Calculated properties

CrMn2B4 (space group Immm, #71) / DFT-r2SCAN / largest atom-resolved magnetic moment 2.33 Bohr magnetons / magnetic polarization J 0.72 T / abs((N_↑ − N_↓)/(N_↑ + N_↓)) at E_F 42 % / energy of the lowest non-ferromagnetic order relative to the ferromagnetic state -23 meV per magnetic atom
CoO2 (cobalt dioxide) (space group I-42d, #122) / r²SCAN+U / largest atom-resolved magnetic moment 2.80 Bohr magnetons / magnetic polarization J 0.00 T / energy of the lowest non-ferromagnetic order relative to the ferromagnetic state -657 meV per magnetic atom
CoGaNbO6 (space group P2/c, #13) / r²SCAN+U / largest atom-resolved magnetic moment 1.03 Bohr magnetons / magnetic polarization J 0.00 T / energy of the lowest non-ferromagnetic order relative to the ferromagnetic state -17 meV per magnetic atom
YFe4Ge2 (space group Pnnm, #58) / DFT-r2SCAN / largest atom-resolved magnetic moment 2.71 Bohr magnetons / magnetic polarization J 1.08 T / abs((N_↑ − N_↓)/(N_↑ + N_↓)) at E_F 13 % / energy of the lowest non-ferromagnetic order relative to the ferromagnetic state 17 meV per magnetic atom [experiment: ordered moment = 0.63 μB (polycrystal, for Fe, 1.5 K, neutron powder diffraction)]
Sr6FeRh3O12 (space group R32) / r²SCAN+U (remark: the magnetic order is undecided) / largest atom-resolved magnetic moment 3.96 Bohr magnetons / magnetic polarization J 0.20 T / energy of the lowest non-ferromagnetic order relative to the ferromagnetic state -1 meV per magnetic atom
Fe4Ni3Cu (space group I4/mmm) / DFT-r2SCAN / largest atom-resolved magnetic moment 2.94 Bohr magnetons / magnetic polarization J 1.75 T / abs((N_↑ − N_↓)/(N_↑ + N_↓)) at E_F 47 % / energy of the lowest non-ferromagnetic order relative to the ferromagnetic state 126 meV per magnetic atom
Ta3Mo12Co (space group Pm-3m) / DFT-r2SCAN / largest atom-resolved magnetic moment 1.92 Bohr magnetons / magnetic polarization J 0.00 T / abs((N_↑ − N_↓)/(N_↑ + N_↓)) at E_F 0.00 % / energy of the lowest non-ferromagnetic order relative to the ferromagnetic state -10 meV per magnetic atom
RuNbO5 (space group P4/nmm) / r²SCAN+rVV10 (remark: the magnetic order is undecided) / largest atom-resolved magnetic moment 0.35 Bohr magnetons / magnetic polarization J 0.11 T / abs((N_↑ − N_↓)/(N_↑ + N_↓)) at E_F 73 % / energy of the lowest non-ferromagnetic order relative to the ferromagnetic state 1 meV per magnetic atom
CaGd15Ti15SiO48 (space group P1, #1) / r²SCAN+U / largest atom-resolved magnetic moment 6.84 Bohr magnetons / magnetic polarization J 1.12 T / energy of the lowest non-ferromagnetic order relative to the ferromagnetic state -24 meV per magnetic atom
Cu5MnRh6O13 (space group P-6m2, #187) / r²SCAN+U (remark: the magnetic order is undecided) / largest atom-resolved magnetic moment 2.97 Bohr magnetons / magnetic polarization J 0.00 T
NbMn6Ge6 (space group P6/mmm, #191) / DFT-r2SCAN (remark: the magnetic order is undecided) / largest atom-resolved magnetic moment 2.42 Bohr magnetons / magnetic polarization J 0.00 T / abs((N_↑ − N_↓)/(N_↑ + N_↓)) at E_F 0.00 % / energy of the lowest non-ferromagnetic order relative to the ferromagnetic state -1.9 meV per magnetic atom
ScMnInBi3 (space group P6_3mc, #186) / r²SCAN+rVV10 / largest atom-resolved magnetic moment 4.16 Bohr magnetons / magnetic polarization J 0.29 T / abs((N_↑ − N_↓)/(N_↑ + N_↓)) at E_F 32 % / energy of the lowest non-ferromagnetic order relative to the ferromagnetic state 15 meV per magnetic atom
Gd3CuO6 (space group Cmc2_1, #36) / r²SCAN+U (remark: the magnetic order is undecided) / largest atom-resolved magnetic moment 6.86 Bohr magnetons / magnetic polarization J 1.61 T / energy of the lowest non-ferromagnetic order relative to the ferromagnetic state -25 meV per magnetic atom
IrN2O7 (space group P1) / r²SCAN+rVV10 (remark: the magnetic order is undecided) / largest atom-resolved magnetic moment 0.58 Bohr magnetons / magnetic polarization J 0.01 T / abs((N_↑ − N_↓)/(N_↑ + N_↓)) at E_F 6 % / energy of the lowest non-ferromagnetic order relative to the ferromagnetic state -3 meV per magnetic atom
YbAgS2 (space group I4_1/amd, #141) / r²SCAN+rVV10 (remark: the magnetic order is undecided) / largest atom-resolved magnetic moment 0.60 Bohr magnetons / magnetic polarization J 0.00 T
NbCd8Zn7Si16P32 (space group I-4, #82) / DFT-r2SCAN / largest atom-resolved magnetic moment 1.24 Bohr magnetons / magnetic polarization J 0.03 T